Calculated properties

According to GW (G0W0 from PBE), ordered Ga₀.₅Al₀.₅N [P3m1, trigonal] has a calculated smallest direct gap of 4.061 eV.
According to PBEsol, LiYS2 [R-3m] (on the lattice of LiYSe2) has a calculated smallest direct gap of 3.015 eV.
At the LAK level, a 2D sheet of GeSSe (biaxial strain ε∥ = -1.5%) shows a calculated smallest direct gap of 1.270 eV.
At the LDA level, cubic CdF₂ (fixed CaF₂ cell) shows a calculated smallest direct gap of 3.375 eV. When unstrained CdF2 (Fm-3m) is measured, the smallest direct gap is 8.7 eV.
At the HSE06@PBE level, MgPbS₂ [P-4m2, tetragonal] shows a calculated smallest direct gap of 2.437 eV.
At the HSE06@PBE level, SnGe₂N₄ [Imma, orthorhombic] shows a calculated smallest direct gap of 1.535 eV.
At the PBEsol level, half-Heusler TiCoSb [F-43m] (-1.2% biaxial strain in the (001) plane) shows a calculated smallest direct gap of 1.794 eV.
According to WC, vacancy-ordered double perovskite Cs₂TeI₆ (1.5 GPa) has a calculated smallest direct gap of 1.426 eV.
According to rVV10, ordered SnS₀.₅Se₀.₅ [Amm2, orthorhombic] has a calculated smallest direct gap of 0.506 eV.
At the HSE06 level, the (11-20) ordered HgSe₀.₅Te₀.₅ surface [P3m1, trigonal] (4.6 Å thick layer) shows a calculated smallest direct gap of 2.164 eV.
According to r2SCAN, MgZn2Se3 [P3m1] has a calculated smallest direct gap of 2.108 eV.
At the HSE06@PBE level, zincblende ZnS [F-43m, cubic] (uniaxial [111] strain of +1%) shows a calculated smallest direct gap of 3.345 eV. Experiment gives unstrained ZnS (zincblende, F-43m) a band gap of 3.66 eV (300 K).
At the vdW-DF-cx level, marcasite-type RuAs2 [Pnnm] (+1% biaxial strain in the (001) plane) shows a calculated smallest direct gap of 0.801 eV.
According to mBJ, ZnGeN2 [R-3m] (-2.4% biaxial strain in the (0001) plane) has a calculated smallest direct gap of 2.778 eV. As measured, unstrained ZnGeN2 (beta-NaFeO2-type orthorhombic, Pna21) has a band gap of 3.4 eV (powder, UV-vis diffuse reflectance).
At the LDA+SOC level, a sheet of 3R-WS2 [R3m] (1 layer) shows a calculated smallest direct gap of 1.617 eV. As measured, bulk WS2 (3R, R3m) has a smallest direct gap of 2.06 eV (77 K, A exciton transition energy, exciton binding not added).
According to HSE03, ordered Sc₀.₅Al₀.₅N [P-4m2, tetragonal] has a calculated smallest direct gap of 3.990 eV.
According to HSE06, Al₄P₂AsSb [P-42m, tetragonal] has a calculated smallest direct gap of 1.196 eV.
According to PBE0, InGa₂B₂N₅ [I-4m2, tetragonal] has a calculated smallest direct gap of 3.671 eV.
According to HSE06@PBE, a sheet of Hf3S5Te has a calculated smallest direct gap of 2.316 eV.
At the GW (G0W0 from PBE) level, SiC [P3m1] shows a calculated smallest direct gap of 3.102 eV. As measured, SiC (3C, F-43m) has a smallest direct gap of 6.0 eV (298 K).
According to HSE06@PBE, In₂GaBAs₄ [I-4, tetragonal] (ε_biax = +1% in the (100) plane) has a calculated smallest direct gap of 0.987 eV.
At the GW (G0W0 from PBE) level, BaSrOS [P4/mmm, tetragonal] shows a calculated smallest direct gap of 2.934 eV.
According to HSE06@PBE, cubic CdS [F-43m, cubic] ((110) biaxial strain, ε∥ = +2.25%, ε⊥ = 0) has a calculated smallest direct gap of 1.867 eV. When unstrained CdS (zincblende, F-43m) is measured, the band gap is 2.53 eV (300 K, direct).
According to HSE06@PBE, ordered Ge₁.₅Si₁.₅N₄ [R-3m, rhombohedral] has a calculated smallest direct gap of 4.101 eV.